First-principles data

Calculations on Mn3Nb2V in P4/mmm, No. 123 ((110) plane strained biaxially by +1%) with DFT-HSE06 yield a volume of 13.4 Å³/atom.

In the lab, Bi2I4O13 (P212121) shows a volume of 15.62 Å³/atom (163 K, diffraction). With DFT-PBEsol, we obtain for Bi2I4O13 in P212121, No. 19 a volume of 15.4 Å³/atom.

With DFT-r2SCAN, we obtain for Au4CaPt2 in I4/mmm, No. 139 a volume of 18.6 Å³/atom.

With MACE-MPA-0 (machine-learned potential), we obtain for BaMgO8Si2Sr2 in P-3m1, No. 164 a volume of 13.5 Å³/atom.

With MS0, we obtain for Ag3Bi2FrRb2 in R-3m, No. 166 a volume of 36.9 Å³/atom.

With DFT-r2SCAN, we obtain for Ga2AsSe in P4/mmm a volume of 19.5 Å³/atom.

Calculations on Bi4CaPd6 in P-6m2, No. 187 with DFT-r2SCAN yield a volume of 21.3 Å³/atom.

With MACE-MPA-0 (machine-learned potential), we obtain for MoS6Se2Sn3 in C2/m, No. 12 (external pressure of 3 GPa) a volume of 22.5 Å³/atom.

With AM05, we obtain for AlNaSnTe4 in I-4, No. 82 a volume of 37.5 Å³/atom.

Calculations on GeMo2V in P42/mmc, No. 131 with DFT-r2SCAN yield a volume of 14.5 Å³/atom.

Calculations on AlGeNi6 in P4/mmm, No. 123 with DFT-r2SCAN yield a volume of 11.0 Å³/atom.

Calculations on Ni2PdZn8 in C2/m, No. 12 with DFT-r2SCAN yield a volume of 13.0 Å³/atom.

With DFT-r2SCAN, we obtain for AlB3O7Sr in Cmme, No. 67 a volume of 8.8 Å³/atom.

Calculations on rock-salt SrTe in Fm-3m with r²SCAN+rVV10 yield a volume of 37.0 Å³/atom.

With PET-OMAD-S (machine-learned potential), we obtain for Ir4NiSi2 in R-3m, No. 166 a volume of 13.4 Å³/atom.

With DFT-r2SCAN, we obtain for Co8Si in I4/mmm a volume of 10.8 Å³/atom.

Calculations on EuGeN2 in I-42d, No. 122 with DFT-r2SCAN yield a volume of 14.0 Å³/atom.

With SevenNet-0+D3(BJ) (machine-learned potential), we obtain for Br2Cl4Cs2Th in C2/m, No. 12 a volume of 35.1 Å³/atom.